Simulation summary

| Crystal | Space group | System | Method | Remark | Result | observed |
|---|---|---|---|---|---|---|
| Zr2AuIn | I4/mmm | - | r2SCAN meta-GGA | - | resistivity times mean free path along worst axis 24.5 ×10⁻¹⁶ Ω m² | - |
| trigonal Sn5Bi2S8 | P-3m1 | - | r2SCAN + SOC | The undoped crystal's own electrons and holes change the coefficient by 10 μV/K or more up to 10²⁰ per cm³ at 300 K, up to 10²⁰ at 600 K and up to 10²⁰ at 900 K, and the second set's often at heavier doping and lower temperature too. Those values hang on the overlap, and on giving electrons and holes the same relaxation time. r2SCAN can close a real gap. HSE06 gives these bands no gap | undoped conductivity over relaxation time (a, 300 K) 16 ×10¹⁸ per Ω m s; undoped conductivity over relaxation time (a, 600 K) 17 ×10¹⁸ per Ω m s; undoped conductivity over relaxation time (a, 900 K) 20 ×10¹⁸ per Ω m s | - |
| tetragonal Au2Sc | I4/mmm | - | HSEsol | - | formation energy -0.88 eV per atom | formation enthalpy = -250.2 kJ/mol (high-temperature direct synthesis calorimetry) |
| orthorhombic InAg2F5 | Cmcm | hole carriers | HSE06 + SOC | - | Seebeck coefficient at 300 K (doping 1e+18 per cm³) 734 μV/K; Seebeck coefficient at 300 K (doping 1e+19 per cm³) 535 μV/K; Seebeck coefficient at 300 K (doping 1e+20 per cm³) 337 μV/K; Seebeck coefficient at 300 K (doping 1e+21 per cm³) 138 μV/K | - |
| tetragonal Ir4MgLa2P3 | P-4m2 | - | r2SCAN meta-GGA | - | field gradient Vzz (La) 7.60 ×10²¹ V/m²; field gradient's asymmetry (La) 0.13; quadrupole coupling size (La) 37.9 MHz; highest NQR line (La) 8.10 MHz; field gradient Vzz (Mg) -0.83 ×10²¹ V/m²; field gradient's asymmetry (Mg) 0.00 | - |
| β-cadmium diphosphide | P43212 | - | DFT (PBEsol) | - | mean surface energy of the equilibrium shape 0.62 J/m²; share of the equilibrium shape on its main form of face 34 %; flatness of the equilibrium shape 1.24; elongation of the equilibrium shape 1; sphericity of the equilibrium shape 0.92; formation energy of a 5 nm particle -0.010 eV per atom | - |
| orthorhombic InBiBa2Se5 | Cmc21 | based on the r²SCAN-rVV10 crystal structure | G0W0@PBE | - | calculated band gap 1.89 eV | optical gap = 1.4 eV (powder, 298 K, diffuse reflectance) |
| hexagonal ZnRhLa | P-62m | - | r2SCAN meta-GGA | - | mean Bader basin volume (La) 21.4 Å³; mean Bader basin volume (Rh) 23.6 Å³; mean Bader basin volume (Zn) 17.0 Å³ | - |
| tetragonal Al3ZnPd2 | P4/mmm | - | r2SCAN meta-GGA | - | permittivity at 633 nm (ε1) -7.7; permittivity at 633 nm (ε2) 24 | - |
| orthorhombic PdYGe3 | Cmmm | - | r2SCAN meta-GGA | - | reflectance (450 nm) 57 %; reflectance (550 nm) 54 %; reflectance (633 nm) 57 %; reflectance (650 nm) 58 % | - |
| tetragonal PtSbI | P42/mmc | (201) face | r2SCAN+rVV10 | - | surface energy 0.51 J/m² | - |
| La5InS4 | I4/m | - | DFT (PBEsol) | - | density 5.93 g/cm³; states at Fermi level 0.43 per eV per atom | - |
| triclinic MoSc2MgO6 | P1 | - | r2SCAN+U | - | quadrupole coupling size (Mo) 5.65 MHz; highest NQR line (Mo) 1.64 MHz | - |
| tetragonal Au3PdTi8 | P4/mmm | - | r2SCAN meta-GGA | - | states at Fermi level with spin-orbit coupling 0.53 per eV per atom | - |
| rhombohedral Sc4HgAs4Se | R3m | +1.5% uniaxial strain parallel to [11-20] | revPBE0+SOC | - | calculated smallest direct gap 2.805 eV | - |
| Sr2LaGaO5 | Fmmm | Ga vacancy | r2SCAN with HSE06 band edges | further charges may be stable | unpaired electrons (charge +1) 0.00; unpaired electrons (charge 0) 1; unpaired electrons (charge -1) 0.00; unpaired electrons (charge -3) 0.00 | - |
| rhombohedral ScSiSe3 | R-3 | neutral vacancy on the scandium sublattice (VSc), Sc-rich | r2SCAN+rVV10 | - | change of net moment 1 μB | - |
| amorphous Bi58Hf24Ta18 oxide | - | - | r2SCAN+rVV10 | a learned potential made the glass; this method failed its lab check; its conductivities tend to be low | Allen-Feldman thermal conductivity (100 K) 0.313 W/(m K); Allen-Feldman thermal conductivity (150 K) 0.420 W/(m K); Allen-Feldman thermal conductivity (200 K) 0.500 W/(m K); Allen-Feldman thermal conductivity (250 K) 0.557 W/(m K); Allen-Feldman thermal conductivity (400 K) 0.646 W/(m K); Allen-Feldman thermal conductivity (500 K) 0.672 W/(m K) | - |
| tetragonal InZn2Pt9 | P4/mmm | - | r2SCAN meta-GGA | - | electrons per atom (filled shells, Pt 5d) 9.0; band centre from the Fermi level (filled shells, Pt 5d) -3.25 eV; electrons per atom (filled shells, Zn 3d) 10; band centre from the Fermi level (filled shells, Zn 3d) -7.05 eV; electrons per atom (filled shells, In 5s) 1.2; band centre from the Fermi level (filled shells, In 5s) -6.50 eV | - |
| Mg(NH3)2Cl2 | Imma | - | r2SCAN+rVV10 | without LO-TO splitting | highest zone-center phonon 3520 cm⁻¹ | - |
| monoclinic CoC6N6H8O2 | C2/m | neutral vacancy on the nitrogen sublattice (VN) (next to 1 C), 46-atom supercell | PBEsol+DMFT | - | largest lasting moment of a d shell in the paramagnet 2.810 μB; largest instantaneous moment of a d shell 2.853 μB | - |
| monoclinic Hf2Sc2O7 | C2/m | - | HSE06 hybrid DFT | - | calculated least direct gap 6.17 eV; calculated band gap with spin-orbit coupling 6.07 eV; calculated least direct gap with spin-orbit coupling 6.16 eV | - |
| Y(NO3)3 | P21/c | electrons | HSE06 + SOC | - | Seebeck coefficient at 300 K (doping 1e+18 per cm³) -627 μV/K; Seebeck coefficient at 300 K (doping 1e+19 per cm³) -429 μV/K; Seebeck coefficient at 300 K (doping 1e+20 per cm³) -233 μV/K; Seebeck coefficient at 300 K (doping 1e+21 per cm³) -57 μV/K | - |
| orthorhombic InGdBa2Se5 | Cmc21 | - | r2SCAN+rVV10 | - | mean Bader charge (Ba) 1.46 e; mean Bader charge (Gd) 1.85 e; mean Bader charge (In) 1.09 e; mean Bader charge (Se) -1.17 e | - |
| RbAgMn2Br6 | C2/c | - | r2SCAN+U+rVV10 | - | energy above hull 103 meV/atom; density 3.95 g/cm³ | - |
| Ca4Te3Se | Cmmm | - | r2SCAN + SOC | - | valence split off energy 0.79 eV; valence spin splitting 0.00 meV; valence spin splitting coefficient α 0.00 eV Å; conduction spin splitting 0.00 meV; conduction spin splitting coefficient α 0.00 eV Å | - |
| Nb2B3(010) (Cmcm) contact to hafnium oxide (11-1) (P21/c) | - | - | r2SCAN+rVV10 with HSE06 band edges | this method failed a lab check: a barrier's change between two metals on one substrate | electron barrier 1.41 eV; hole barrier 4.25 eV | - |
| rhombohedral KAl3S2O14H6 | R-3m | - | HSE06 hybrid DFT | - | electronic permittivity 2.47; refractive index 1.57; birefringence 0.021; reflectance below the gap 0.049; electronic polarisability 19.1 Å³ per formula unit | size of the birefringence = 0.02 (alunite, at 589 nm, uniaxial positive) |
| tetragonal FeIn2S4 (iron indium sulfide) | I-42m | - | r2SCAN+rVV10 | - | vibrational free energy (50 K) 37 meV/atom; vibrational free energy (100 K) 33 meV/atom; vibrational free energy (200 K) 14 meV/atom; vibrational free energy (298 K) -14 meV/atom; vibrational free energy (600 K) -142 meV/atom; vibrational free energy (1000 K) -371 meV/atom | - |
| orthorhombic Au2AgMg8 | Immm | - | r2SCAN meta-GGA | - | permittivity at 633 nm (ε1) -11; permittivity at 633 nm (ε2) 22 | - |
| monoclinic Be2MgS3 | Cc | nickel substituting for magnesium (NiMg) | HSE06 hybrid DFT | - | transition level above valence band (+1/0) 0.04 eV; transition level below conduction band (+1/0) 4.07 eV; transition level above valence band (0/-1) 2.68 eV; transition level below conduction band (0/-1) 1.43 eV | - |
| orthorhombic Ga5N2Sb3 | Imm2 | - | HSE06 hybrid DFT | - | density of states within about 0.2 eV of the Fermi level 0.183 states/eV per atom | - |